Computed values

Within PBEsol, a (201)-oriented surface of barium platinum silicide BaPt$_5$Si [P4/mmm] (remark: perhaps lowered by a distortion) is found to have a surface energy of 0.77 J/m². the cubic Ir(100)/monoclinic Ga$_2$O$_3$(100) interface was studied in r2SCAN+rVV10, where its shortest interfacial contact distance equals 2.29 Å and its interfacial dipole shift equals 1.00 eV. Within PET-OMat-S (machine-learned potential), the barium lutetium oxide BaLu$_2$O$_4$ [Fd$\bar{3}$m] (remark: without LO-TO splitting) is found to have a maximum zone-center phonon frequency (no LO-TO splitting) of 573 cm⁻¹. C14H13BrO4 [P-1] was studied in r2SCAN + SOC, where its spin splitting of the valence band equals 0.00 meV, its k-linear spin-splitting coefficient of the valence band equals 0.00 eV Å, its spin-orbit-induced spin splitting in the conduction band equals 0.00 meV and its CB spin-splitting coefficient α equals 0.00 eV Å. lanthanum orthovanadate [P4/nbm] was studied in r2SCAN, where its slope of E$_g$ versus pressure equals 1.7 meV/GPa, its calculated bandgap volume deformation potential α$_V$ equals -0.22 eV, its calculated direct band gap deformation potential ∂E$_g$,dir/∂ln V equals -0.45 eV and its K equals 130 GPa. In experiments on LaVO4 (P21/c), the bulk modulus is 106 GPa (equation of state). PdAu$_3$ intermetallic [Pmmn] was studied in r2SCAN, where its density of states at the Fermi level with spin-orbit coupling equals 0.30 per eV per atom. K$_3$Na$_8$Fe(NO$_3$)$_2$(SO$_4$)$_6$·6H$_2$O [R$\bar{3}$] was studied in r2SCAN+U+rVV10, where its bulk elastic modulus equals 34 GPa. Within r2SCAN, the calcium hafnium oxide Ca$_6$HfO$_8$ [Fm$\bar{3}$m] is found to have a peak center of the strongest Raman line of 341 cm⁻¹, an area percentage of the strongest Raman peak of 52, a Raman efficiency (strongest line) of 17 ×10⁻⁹ per cm per sr, a Raman efficiency (total) of 32 ×10⁻⁹ per cm per sr and an orientationally averaged clamped-ion permittivity of 3.39.